First-principles data

r2SCAN+rVV10 run on amorphous B₅₇Si₄₃ (2.421 g/cm3) (remark: a learned potential made the glass) finished: E-modulus = 185.758 GPa, average CN = 5.047, mean bond distance = 1.996 angstrom, formation energy = 0.261 eV per atom, hydrostatic pressure = -2.592 GPa
DFT-r2SCAN run on PdSb₂Sm (P4/nmm, #129), 121Sb Mössbauer effect finished: mean isomer shift δ with respect to InSb = -0.16 mm/s
r2SCAN+U run on RaCu2O4 (Cmmm) finished: calculated E_gap = 1.24 eV
r2SCAN+U run on BiCoO₆Se (P3̄1c, #163), calculated at 600 K finished: 50% thermal conductivity accumulation frequency at 100 nm grain size = 128 cm^-1, 90% thermal conductivity accumulation frequency at 100 nm grain size = 378 cm^-1
DFT-PBEsol run on CoMnPtZn (F4̄3m, #216) finished: density of states within about 0.4 eV of the Fermi energy = 0.676 states/eV per atom, electron spin polarization in an energy window around E_F = 30.30 %, maximum site-projected spin moment = 3.087 Bohr magnetons
DFT-r2SCAN run on CaF₆Mg₂ (C2/m, #12), calculated at 300 K finished: cubic anharmonicity of the forces at classical thermal amplitudes as a percentage of the harmonic term = 19, four-phonon scattering as a percentage of all scattering of heat-carrying phonons = 13, percentage of κ_lat carried by phonon coherences = 11
DFT-HSE06 run on Ce₂PdS₄ (Fdd2, #43) finished: size of the largest magnetic moment inside any cerium atomic sphere = 0.56 Bohr magnetons
DFT-r2SCAN run on Ca2Pd2Ag3 (C2/m) finished: EFG V_zz (Ca) = 1.37 ×10²¹ V/m², Ca-site field-gradient asymmetry parameter = 0.64, Ca NQCC (absolute value) = 1.35 MHz, position of the highest-frequency peak in the calcium NQR spectrum = 0.276 MHz, EFG V_zz (Pd) = -10.0 ×10²¹ V/m², Pd-site field-gradient asymmetry parameter = 0.78
r2SCAN+rVV10 run on S₂Se₃Sn₄ (C2/m, #12), 119Sn Mössbauer effect finished: average Mössbauer isomer shift (IS) referenced to CaSnO₃ or SnO₂ = 3.11 mm/s
rVV10 run on In (I4/mmm) (remark: in the listed cell's axes, as a mean over any domains of the calculated Fm-3m structure) finished: c11 = 40.2 GPa, c12 = 28.7 GPa, c13 = 33.8 GPa, c33 = 35.1 GPa, c44 = 5.8 GPa, c66 = 0.65 GPa [experimental value: C11 = 45.3 GPa (tetragonal, single crystal), C12 = 39.5 GPa (single crystal, 293 K), C13 = 41.51 GPa (bct, single crystal, 300 K), C33 = 44.4 GPa (single crystal, 293 K), C44 = 6.55 GPa (single crystal, 293 K), C66 = 12.07 GPa (tetragonal, single crystal, 300 K, adiabatic)]
DFT-r2SCAN run on O₇Rh₂Sr₂ (Fd3̄m, #227) finished: local magnetic moment on Rh = 0.82 Bohr magnetons
DFT-r2SCAN run on Ge₃S₂Te₄ (Fdd2, #43), temperature: 300 finished: r2SCAN BTE lattice thermal conductivity along c at 300 K = 0.21 W/m·K
DFT-r2SCAN run on O₄UY (R3̄m, #166) finished: G = 75 GPa, E-modulus = 199 GPa
r2SCAN + SOC run on O₆Pb₂TiZr (P4mm, #99) finished: E_g (r2SCAN+SOC) = 2.62 eV
HSEsol run on CaZnF4 (I41/a) finished: ΔH_f = -3.31 eV per atom
r2SCAN+U+rVV10 run on Cl₆In₂MnTl₂ (C2/m, #12) finished: EFG V_zz (In) = 5.82 ×10²¹ V/m², In-site field-gradient asymmetry parameter = 0.96, In NQCC (absolute value) = 109 MHz, position of the highest-frequency peak in the indium NQR spectrum = 16.7 MHz
DFT-r2SCAN run on BaCaHfO₆Zr (F4̄3m, #216) finished: oxygen 2p occupation number per atom = 5.1, O 2p-band center vs. VBM (occupied states) = -1.82 eV
WC run on NiPt₃Si₄Zr₂ (P4̄m2, #115) finished: density of states within about 0.4 eV of the Fermi energy = 0.404 states/eV per atom
r2SCAN+D3(BJ) run on GeH4 (I-43m) finished: median optical transition energy E_med = 8.544 eV
DFT-r2SCAN run on GaI₂Pd₅ (I4/mmm, #139) finished: volume = 21.4 Å³ per atom
r2SCAN+U run on Ca₃O₄Sr (C2/m, #12), (311̄) surface plane finished: surface ionization energy = 4.05 eV
DFT-r2SCAN run on Sr3MgPdO6 (R-3c) finished: vibrational Helmholtz free energy at 50 K = 57 meV/atom, vibrational Helmholtz free energy at 100 K = 55 meV/atom, vibrational Helmholtz free energy at 200 K = 45 meV/atom, vibrational Helmholtz free energy at 298 K = 27 meV/atom, vibrational Helmholtz free energy at 600 K = -67 meV/atom, vibrational Helmholtz free energy at 1000 K = -248 meV/atom
optB88-vdW run on WMo5 (Cmmm) finished: density of states within about 0.2 eV of the Fermi energy = 0.620 states/eV per atom
DFT-PBEsol run on Ir₃Ru (Pm3̄m, #221), same cell size and shape as ZrIr₃ finished: density of states within about 0.2 eV of the Fermi energy = 1.098 states/eV per atom, ⟨v_F⟩ = 5.877 10⁵ m/s
DFT-r2SCAN run on amorphous B61Si39 oxide (remark: a learned potential made the glass) finished: static dielectric constant = 3.493
DFT-r2SCAN run on AgAlSe₂ (P3m1, #156), [11̄00] axis strained uniaxially by -0.75% (remark: without LO-TO splitting) finished: highest-frequency Γ mode without LO–TO splitting = 364 cm^-1
r2SCAN + SOC run on CuFe₄Ta (F4̄3m, #216) finished: μ_orb of Ta (spins ∥ a) = -0.061 Bohr magnetons, μ_orb of Fe (spins ∥ a) = 0.056 Bohr magnetons, μ_orb of Cu (spins ∥ a) = 0.003 Bohr magnetons
r2SCAN+rVV10 run on S₃SeW₂ (Pm, #6) finished: root-mean-square displacement of W along one axis at 0 K = 0.027 angstrom, root-mean-square displacement of Se along one axis at 0 K = 0.036 angstrom, root-mean-square displacement of S along one axis at 0 K = 0.043 angstrom
DFT-r2SCAN run on Ti3Te4 (C2/m) finished: average Bader charge of Ti = 1.36 e, average Bader charge of Te = -1.02 e
r2SCAN+rVV10 run on C₄H₁₁Br₂N (Pnma, #62) finished: volume = 10.5 Å³ per atom [experimental value: volume = 10.80 Å³/atom (115 K, diffraction)]
DFT-r2SCAN run on Pd5InAs (P4/mmm) finished: Pd 4d projected DOS at the Fermi level (states/eV per Pd atom) = 0.11, In 5s projected DOS at the Fermi level (states/eV per In atom) = 0.041, In 5p projected DOS at the Fermi level (states/eV per In atom) = 0.14, As 4s projected DOS at the Fermi level (states/eV per As atom) = 0.028, As 4p projected DOS at the Fermi level (states/eV per As atom) = 0.21
DFT-r2SCAN run on Th3AuC (Cmcm) finished: spectral width of the hyperbolic regime = 0.00 eV, average interband ε₂ between 800 and 2500 nm = 49